Computed values

CaPtGa (P2$_{1}$3) | r²SCAN | V/N: 23 Å^3/atom; vs experiment: CaPtGa (Pnma): volume = 20.14 Å³/atom (diffraction)
Ca$_{2}$NiMnCm$_{2}$O$_{8}$ (Cm) | r2SCAN+U | energy above the hull (EAH): 34 meV atom⁻¹ | crystallographic density D$_{x}$: 7.86 g cm⁻³ | net magnetisation: 0.00 μB per formula unit | SOC-corrected formation energy: -2.829 eV per atom
AgBS2 (I-42d), electrons | r2SCAN with spin–orbit coupling | 600 K Seebeck coefficient when doped to 1e+18 carriers per cubic centimeter: -461 uV/K | 600 K Seebeck coefficient when doped to 1e+19 carriers per cubic centimeter: -267 uV/K | 600 K Seebeck coefficient when doped to 1e+20 carriers per cubic centimeter: -105 uV/K
YAgInSn (Pmmm) | r²SCAN | reflectance (λ = 450 nm): 62 % | reflectance (λ = 550 nm): 66 % | reflectance (λ = 633 nm): 67 % | reflectance (λ = 650 nm): 67 %